Calculated properties

Compound, Symmetry, System, expt., Theory, Result
CsGeClF2, P2_1/m, -, -, r2SCAN+rVV10 shifted to the HSE06 gap, onset of direct absorption at 1 per μm 4.48 eV; calculated onset above band gap 0.00 eV; onset of direct absorption at 10 per μm 4.94 eV; direct absorption at 589 nm 0.00 per μm; efficiency of an ideal solar cell 0.5 μm thick by direct absorption 0.0 %
BaSi2S5, Fd-3m, -, -, r2SCAN+rVV10, bulk over shear modulus 2.17; longitudinal sound speed 4.41 km/s; transverse sound speed 2.35 km/s; mean sound speed 2.63 km/s; Debye temperature 268 K; minimum lattice thermal conductivity 0.60 W/(m K)
KNiPO4, Pna2_1, -, -, r2SCAN+U, quadrupole coupling size (Ni) 22.8 MHz; highest NQR line (Ni) 11.7 MHz; field gradient Vzz (P) 2.00 ×10²¹ V/m²; field gradient's asymmetry (P) 0.33
Mg3Zn2O5, R-3m, (0001) in-plane biaxial strain of +1.6%, -, PBEsol, lowest optical phonon at the zone centre (negative if imaginary) 91.03 cm⁻¹; mean lattice thermal conductivity at 300 K 7.614 W/(m K); lattice thermal conductivity across the c axis at 300 K 8.795 W/(m K); lattice thermal conductivity along the c axis at 300 K 5.252 W/(m K); mean lattice thermal conductivity at 300 K with a single isotope of each element 7.765 W/(m K)
Bi2Ga4O9, Pbam, -, band gap 2.75 eV (powder), HSE06, calculated band gap 4.2 eV
MgScZr2, P4mm, "(1 1 0) face, thickness t = 11.1 Å", -, MVS, work function 3.5 eV
MgCd7O8, P3m1, -, -, r2SCAN, isochoric specific heat at 298 K 0.356 J/(g K)
Er2SeS2, Immm, -, -, r2SCAN+rVV10, lattice thermal conductivity along a at 300 K by the Boltzmann equation in r2SCAN 8.36 W/(m K); lattice thermal conductivity along b at 300 K by the Boltzmann equation in r2SCAN 7.58 W/(m K); lattice thermal conductivity along c at 300 K by the Boltzmann equation in r2SCAN 4.59 W/(m K); free path beyond which half of the heat is carried at 300 K by the Boltzmann equation in r2SCAN 78.0 nm; mean lattice thermal conductivity with one isotope of each element at 300 K by the Boltzmann equation in r2SCAN 6.92 W/(m K); share of the heat-carrying phonons' scattering that is by four-phonon collisions at 300 K by the Boltzmann equation in r2SCAN 13.3 %
V2O5, P2_1/c, -, V2O5 (Pmmn): band gap 2.34 eV, HSE06, calculated band gap 3.1 eV
BaCuF6, R-3m, -, -, r2SCAN, field gradient Vzz (Ba) 10.2 ×10²¹ V/m²; field gradient's asymmetry (Ba) 0.00; quadrupole coupling size (Ba) 58.0 MHz; highest NQR line (Ba) 29.0 MHz; field gradient Vzz (Cu) 0.25 ×10²¹ V/m²; field gradient's asymmetry (Cu) 0.00
Pb4ZnCdSn2Te8, I4/mmm, -, -, PET-OMat-S (machine-learned potential), formation energy -0.3 eV per atom
LaSc2Pt4Al, R-3m, -, -, r2SCAN, "electrons per atom (filled shells, Pt 5d) 9.0; band centre from the Fermi level (filled shells, Pt 5d) -3.64 eV; electrons per atom (filled shells, Al 3p) 2.3; band centre from the Fermi level (filled shells, Al 3p) -4.34 eV"
Pd2ZnAl4, P4/mmm, -, -, r2SCAN, volume 16 Å³ per atom
HfB2(0001) (P6/mmm)/BaMg2Bi2(0001) (P-3m1) stack, -, -, -, r2SCAN+rVV10, shortest distance across 2.99 Å; interface dipole 1.85 eV
Cs2K3TlF6, C2/m, -, -, HSE06, calculated band gap 5.4 eV
F-43m ZnTe(100) on P-42m AgIn5Se8(001), -, -, -, r2SCAN+rVV10 with HSE06 band edges, valence offset (film less substrate) 1.38 eV; conduction offset (film less substrate) 2.23 eV